Simulation summary

1. La2NiO4 (Cmce): r²SCAN+U+rVV10 maximum on-site magnetic moment 1.60 μ_B, net magnetization 0.00 T, FM stabilisation energy against the most favourable competing order -126 meV per magnetic atom; vs experimental value: ordered moment 1.7 μB (for Ni, roughly, by neutron diffraction)